Computed values

At the DFT-HSE06 level, a neutral Cr-on-Co antisite defect in spinel CoCr2O4 (28-atom cell) shows a theoretical widest DOS gap near the Fermi level E_F of 1.885 eV, a theoretical ε(lowest unoccupied) − ε(highest occupied) of 1.885 eV, a total spin moment per cell of 36.99 μB and a highest spin moment of any atom of 3.595 μB. Experiment gives undoped CoCr2O4 (Fd-3m) a band gap of 2.5 eV (single crystal, 10 K, optical conductivity onset from reflectivity).
At the DFT-PBE level, a neutral Li interstitial in wurtzite GaP (36-atom cell) shows a theoretical widest DOS gap near the Fermi level E_F of 1.266 eV and a theoretical ε(lowest unoccupied) − ε(highest occupied) of 0.000 eV. Experimentally, GaP (wurtzite, P63mc) has a band gap of 2.13 eV (nanostructure, 4 K).
At the HSE06@PBE level, Al3GaAs4 (No. 215) shows a theoretical widest DOS gap near the Fermi level E_F of 1.815 eV and a theoretical ε(lowest unoccupied) − ε(highest occupied) of 1.815 eV. Experiment gives Ga0.25Al0.75As (alloy, F-43m) a band gap of 2.0 eV (300 K, indirect, Schottky barrier photoresponse).
According to DFT-HSE06, Cd substituting for Na (site 2 of 2) in Na2TaNbO6 (No. 146) (1 in 6) has a theoretical widest DOS gap near the Fermi level E_F of 3.689 eV and a theoretical ε(lowest unoccupied) − ε(highest occupied) of 0.000 eV.